DFT results

Crystal & Space group & Functional & Result & experiment \\
\hline
As2 Ba1 Ni2 O8 & R-3 & r2SCAN+U & largest local moment 1.71 μ_B; magnetization 0.00 T; energy gain of the FM state over the most stable alternative spin configuration -4 meV per magnetic atom & ordered moment = 2 μB (for Ni, 4.2 K, neutron diffraction) \\
In2 Mg5 & Ibam & DFT (r2SCAN) & volume 22.9 Å³/atom & - \\
Be1 Te1 & F-43m & DFT (PBEsol) & crystallographic density D_x 5.138 g/cm³; mean nearest-neighbor separation 2.429 Å; length of lattice vector a 5.610 Å; average distance from the Be site to its 4 nearest neighbors 2.429 Å & density = 5.09 g/cm³, a = 5.63 Å (zincblende) \\
B4 Mg3 & Immm & DFT (r2SCAN) & crystallographic density D_x 2.49 g/cm³; cohesion energy 4.33 eV/atom; electronic density of states at the Fermi level N(E_F) 0.163 per eV per atom & - \\